Q: What does DFT-r2SCAN give for Ag2Ga2Se3S (C2)?
A: The maximum directional lattice thermal conductivity at 300 K from the Boltzmann transport equation with r2SCAN is 0.56 W m-1 K-1.

Q: What does r2SCAN+rVV10 give for Mg4ZnSe5 (P2_1) (temperature: 300)?
A: The maximum directional lattice thermal conductivity at 300 K from the Boltzmann transport equation with r2SCAN is 12.37 W m-1 K-1, the average lattice thermal conductivity κ_L at 300 K without isotope scattering (Boltzmann transport equation, r2SCAN) is 12.10 W m-1 K-1, the 4ph scattering rate Γ_4ph normalised by the total rate for heat-carrying modes at 300 K (BTE with r2SCAN force constants) is 14.8 %, the phonon MFP at 50% of cumulative κ_L at 300 K from the Boltzmann transport equation with r2SCAN is 119.9 nm, the aa component of the lattice thermal conductivity tensor at 300 K (BTE with r2SCAN force constants) is 11.10 W m-1 K-1 and the lattice thermal cond. κ_latt ∥ b (T = 300 K, r2SCAN, Boltzmann eq.) is 12.37 W m-1 K-1.

Q: What does r2SCAN+rVV10 give for W3MoSe8 (P-6m2)?
A: The maximum directional lattice thermal conductivity at 300 K from the Boltzmann transport equation with r2SCAN is 53.89 W m-1 K-1.

Task: estimate the r2SCAN+rVV10 result for DySi3O (P-3m1) (temperature: 300).
Answer: maximum directional lattice thermal conductivity at 300 K from the Boltzmann transport equation with r2SCAN 24.62 W m-1 K-1, average lattice thermal conductivity κ_L at 300 K without isotope scattering (Boltzmann transport equation, r2SCAN) 18.71 W m-1 K-1, 4ph scattering rate Γ_4ph normalised by the total rate for heat-carrying modes at 300 K (BTE with r2SCAN force constants) 4.4 %, phonon MFP at 50% of cumulative κ_L at 300 K from the Boltzmann transport equation with r2SCAN 44.9 nm, aa component of the lattice thermal conductivity tensor at 300 K (BTE with r2SCAN force constants) 24.62 W m-1 K-1 and lattice thermal cond. κ_latt ∥ b (T = 300 K, r2SCAN, Boltzmann eq.) 24.62 W m-1 K-1

Task: estimate the r2SCAN+rVV10 result for β-GaSe (P63/mmc).
Answer: maximum directional lattice thermal conductivity at 300 K from the Boltzmann transport equation with r2SCAN 26.69 W m-1 K-1

Task: estimate the DFT-r2SCAN result for MoO3 (molybdic oxide) (I23) (temperature: 300).
Answer: maximum directional lattice thermal conductivity at 300 K from the Boltzmann transport equation with r2SCAN 5.06 W m-1 K-1, average lattice thermal conductivity κ_L at 300 K without isotope scattering (Boltzmann transport equation, r2SCAN) 5.42 W m-1 K-1, 4ph scattering rate Γ_4ph normalised by the total rate for heat-carrying modes at 300 K (BTE with r2SCAN force constants) 6.4 %, phonon MFP at 50% of cumulative κ_L at 300 K from the Boltzmann transport equation with r2SCAN 14.0 nm, aa component of the lattice thermal conductivity tensor at 300 K (BTE with r2SCAN force constants) 5.06 W m-1 K-1 and lattice thermal cond. κ_latt ∥ b (T = 300 K, r2SCAN, Boltzmann eq.) 5.06 W m-1 K-1

Task: estimate the DFT-r2SCAN result for LaPS (Pnma).
Answer: maximum directional lattice thermal conductivity at 300 K from the Boltzmann transport equation with r2SCAN 7.42 W m-1 K-1

Task: estimate the DFT-r2SCAN result for LuTaP2 (P6_3/mmc) (temperature: 300) (remark: without scattering by electrons; metallic, and in good metals electrons carry most of the heat; the lattice part leaves out scattering by electrons, so may be too high).
Answer: maximum directional lattice thermal conductivity at 300 K from the Boltzmann transport equation with r2SCAN 38.81 W m-1 K-1, average lattice thermal conductivity κ_L at 300 K without isotope scattering (Boltzmann transport equation, r2SCAN) 35.43 W m-1 K-1, aa component of the lattice thermal conductivity tensor at 300 K (BTE with r2SCAN force constants) 38.81 W m-1 K-1, lattice thermal cond. κ_latt ∥ b (T = 300 K, r2SCAN, Boltzmann eq.) 38.81 W m-1 K-1 and κ_ph ∥ c (300 K, BTE, r2SCAN) 28.51 W m-1 K-1

Q: What does r2SCAN+rVV10 give for CdAlAsSe (R3m)?
A: The maximum directional lattice thermal conductivity at 300 K from the Boltzmann transport equation with r2SCAN is 12.53 W m-1 K-1.

Q: What does r2SCAN+D4 give for ScGeTe4 (P-1) (temperature: 300)?
A: The maximum directional lattice thermal conductivity at 300 K from the Boltzmann transport equation with r2SCAN is 1.41 W m-1 K-1, the average lattice thermal conductivity κ_L at 300 K without isotope scattering (Boltzmann transport equation, r2SCAN) is 0.94 W m-1 K-1, the 4ph scattering rate Γ_4ph normalised by the total rate for heat-carrying modes at 300 K (BTE with r2SCAN force constants) is 7.9 %, the phonon MFP at 50% of cumulative κ_L at 300 K from the Boltzmann transport equation with r2SCAN is 19.4 nm, the aa component of the lattice thermal conductivity tensor at 300 K (BTE with r2SCAN force constants) is 1.14 W m-1 K-1 and the lattice thermal cond. κ_latt ∥ b (T = 300 K, r2SCAN, Boltzmann eq.) is 1.34 W m-1 K-1.

Q: What does DFT-r2SCAN give for PbAl2O4 (lead aluminate) (Ama2)?
A: The maximum directional lattice thermal conductivity at 300 K from the Boltzmann transport equation with r2SCAN is 2.75 W m-1 K-1.

Experiment gives MgO (Fm-3m) a thermal conductivity of 52 W/(m K) (300 K, handbook value).
Q: What does r2SCAN+rVV10 give for MgO (Fm-3m) (temperature: 300)?
A: The maximum directional lattice thermal conductivity at 300 K from the Boltzmann transport equation with r2SCAN is 62.66 W m-1 K-1, the average lattice thermal conductivity κ_L at 300 K without isotope scattering (Boltzmann transport equation, r2SCAN) is 72.33 W m-1 K-1, the 4ph scattering rate Γ_4ph normalised by the total rate for heat-carrying modes at 300 K (BTE with r2SCAN force constants) is 10.0 %, the phonon MFP at 50% of cumulative κ_L at 300 K from the Boltzmann transport equation with r2SCAN is 44.8 nm, the aa component of the lattice thermal conductivity tensor at 300 K (BTE with r2SCAN force constants) is 62.66 W m-1 K-1 and the lattice thermal cond. κ_latt ∥ b (T = 300 K, r2SCAN, Boltzmann eq.) is 62.66 W m-1 K-1.

Task: estimate the r2SCAN+rVV10 result for Sn2P2Se6 (Pc).
Answer: maximum directional lattice thermal conductivity at 300 K from the Boltzmann transport equation with r2SCAN 0.66 W m-1 K-1

Q: What does DFT-r2SCAN give for K2PdS2 (Immm)?
A: The maximum directional lattice thermal conductivity at 300 K from the Boltzmann transport equation with r2SCAN is 7.05 W m-1 K-1.

Task: estimate the DFT-r2SCAN result for Cs4GaAlBi4 (P21/m) (temperature: 300).
Answer: maximum directional lattice thermal conductivity at 300 K from the Boltzmann transport equation with r2SCAN 0.35 W m-1 K-1, average lattice thermal conductivity κ_L at 300 K without isotope scattering (Boltzmann transport equation, r2SCAN) 0.27 W m-1 K-1, 4ph scattering rate Γ_4ph normalised by the total rate for heat-carrying modes at 300 K (BTE with r2SCAN force constants) 16.6 %, phonon MFP at 50% of cumulative κ_L at 300 K from the Boltzmann transport equation with r2SCAN 17.2 nm, aa component of the lattice thermal conductivity tensor at 300 K (BTE with r2SCAN force constants) 0.21 W m-1 K-1 and lattice thermal cond. κ_latt ∥ b (T = 300 K, r2SCAN, Boltzmann eq.) 0.25 W m-1 K-1

Q: What does r2SCAN+rVV10 give for InGaTe2 (Cm)?
A: The maximum directional lattice thermal conductivity at 300 K from the Boltzmann transport equation with r2SCAN is 6.05 W m-1 K-1.

Task: estimate the DFT-r2SCAN result for CdZn2Se3 (Cc).
Answer: maximum directional lattice thermal conductivity at 300 K from the Boltzmann transport equation with r2SCAN 6.58 W m-1 K-1

Q: What does r2SCAN+rVV10 give for MgCdSeS (P3m1)?
A: The maximum directional lattice thermal conductivity at 300 K from the Boltzmann transport equation with r2SCAN is 10.08 W m-1 K-1.

Task: estimate the DFT-r2SCAN result for AgZn2AlTe4 (I-42m).
Answer: maximum directional lattice thermal conductivity at 300 K from the Boltzmann transport equation with r2SCAN 4.66 W m-1 K-1

Q: What does r2SCAN+rVV10 give for MgZnGe2As4 (I-4)?
A: The maximum directional lattice thermal conductivity at 300 K from the Boltzmann transport equation with r2SCAN is 14.12 W m-1 K-1.

Q: What does DFT-r2SCAN give for In2MoO6 (P42/mnm)?
A: The maximum directional lattice thermal conductivity at 300 K from the Boltzmann transport equation with r2SCAN is 8.04 W m-1 K-1.

Q: What does r2SCAN+rVV10 give for InAlSb2 (I-42d) (temperature: 300)?
A: The maximum directional lattice thermal conductivity at 300 K from the Boltzmann transport equation with r2SCAN is 15.51 W m-1 K-1, the average lattice thermal conductivity κ_L at 300 K without isotope scattering (Boltzmann transport equation, r2SCAN) is 15.00 W m-1 K-1, the 4ph scattering rate Γ_4ph normalised by the total rate for heat-carrying modes at 300 K (BTE with r2SCAN force constants) is 14.9 %, the phonon MFP at 50% of cumulative κ_L at 300 K from the Boltzmann transport equation with r2SCAN is 671.8 nm, the aa component of the lattice thermal conductivity tensor at 300 K (BTE with r2SCAN force constants) is 15.51 W m-1 K-1 and the lattice thermal cond. κ_latt ∥ b (T = 300 K, r2SCAN, Boltzmann eq.) is 15.51 W m-1 K-1.

Q: What does DFT-r2SCAN give for Li2Zn3Ge3O4N4 (P-4) (temperature: 300)?
A: The maximum directional lattice thermal conductivity at 300 K from the Boltzmann transport equation with r2SCAN is 29.46 W m-1 K-1, the average lattice thermal conductivity κ_L at 300 K without isotope scattering (Boltzmann transport equation, r2SCAN) is 24.61 W m-1 K-1, the 4ph scattering rate Γ_4ph normalised by the total rate for heat-carrying modes at 300 K (BTE with r2SCAN force constants) is 3.7 %, the phonon MFP at 50% of cumulative κ_L at 300 K from the Boltzmann transport equation with r2SCAN is 120.9 nm, the aa component of the lattice thermal conductivity tensor at 300 K (BTE with r2SCAN force constants) is 29.46 W m-1 K-1 and the lattice thermal cond. κ_latt ∥ b (T = 300 K, r2SCAN, Boltzmann eq.) is 29.46 W m-1 K-1.

Task: estimate the DFT-r2SCAN result for Ru2ZrSi (Fm-3m) (temperature: 300).
Answer: maximum directional lattice thermal conductivity at 300 K from the Boltzmann transport equation with r2SCAN 16.25 W m-1 K-1, average lattice thermal conductivity κ_L at 300 K without isotope scattering (Boltzmann transport equation, r2SCAN) 18.50 W m-1 K-1, 4ph scattering rate Γ_4ph normalised by the total rate for heat-carrying modes at 300 K (BTE with r2SCAN force constants) 6.0 %, phonon MFP at 50% of cumulative κ_L at 300 K from the Boltzmann transport equation with r2SCAN 22.3 nm, aa component of the lattice thermal conductivity tensor at 300 K (BTE with r2SCAN force constants) 16.25 W m-1 K-1 and lattice thermal cond. κ_latt ∥ b (T = 300 K, r2SCAN, Boltzmann eq.) 16.25 W m-1 K-1

In the lab, CeO2 (Fm-3m) shows a thermal conductivity of 12 W/(m K) (ceramic, 300 K).
Task: estimate the DFT-r2SCAN result for ceria (CeO2) (Fm-3m) (temperature: 300).
Answer: maximum directional lattice thermal conductivity at 300 K from the Boltzmann transport equation with r2SCAN 13.95 W m-1 K-1, average lattice thermal conductivity κ_L at 300 K without isotope scattering (Boltzmann transport equation, r2SCAN) 13.98 W m-1 K-1, 4ph scattering rate Γ_4ph normalised by the total rate for heat-carrying modes at 300 K (BTE with r2SCAN force constants) 4.6 %, phonon MFP at 50% of cumulative κ_L at 300 K from the Boltzmann transport equation with r2SCAN 9.2 nm, aa component of the lattice thermal conductivity tensor at 300 K (BTE with r2SCAN force constants) 13.95 W m-1 K-1 and lattice thermal cond. κ_latt ∥ b (T = 300 K, r2SCAN, Boltzmann eq.) 13.95 W m-1 K-1

Q: What does DFT-r2SCAN give for Li2BaGeSe4 (I-42m)?
A: The maximum directional lattice thermal conductivity at 300 K from the Boltzmann transport equation with r2SCAN is 2.42 W m-1 K-1.

Q: What does DFT-r2SCAN give for UTiNb2O10 (Fddd)?
A: The maximum directional lattice thermal conductivity at 300 K from the Boltzmann transport equation with r2SCAN is 3.18 W m-1 K-1.

Q: What does r2SCAN+rVV10 give for Pb2HfSe4 (Pbam) (temperature: 300)?
A: The maximum directional lattice thermal conductivity at 300 K from the Boltzmann transport equation with r2SCAN is 1.35 W m-1 K-1, the average lattice thermal conductivity κ_L at 300 K without isotope scattering (Boltzmann transport equation, r2SCAN) is 0.88 W m-1 K-1, the 4ph scattering rate Γ_4ph normalised by the total rate for heat-carrying modes at 300 K (BTE with r2SCAN force constants) is 10.2 %, the phonon MFP at 50% of cumulative κ_L at 300 K from the Boltzmann transport equation with r2SCAN is 5.9 nm, the aa component of the lattice thermal conductivity tensor at 300 K (BTE with r2SCAN force constants) is 0.65 W m-1 K-1 and the lattice thermal cond. κ_latt ∥ b (T = 300 K, r2SCAN, Boltzmann eq.) is 0.64 W m-1 K-1.

Q: What does DFT-r2SCAN give for IrTaO4 (I4_1md)?
A: The maximum directional lattice thermal conductivity at 300 K from the Boltzmann transport equation with r2SCAN is 14.52 W m-1 K-1.

Q: What does DFT-r2SCAN give for Pb4ZrTi3O12 (PZT 25/75) (I4mm)?
A: The maximum directional lattice thermal conductivity at 300 K from the Boltzmann transport equation with r2SCAN is 2.37 W m-1 K-1.

Q: What does r2SCAN+rVV10 give for SrAgTeF (P4/nmm)?
A: The maximum directional lattice thermal conductivity at 300 K from the Boltzmann transport equation with r2SCAN is 1.06 W m-1 K-1.

Q: What does r2SCAN+rVV10 give for 1T-zirconium(IV) selenide?
A: The maximum directional lattice thermal conductivity at 300 K from the Boltzmann transport equation with r2SCAN is 11.03 W m-1 K-1.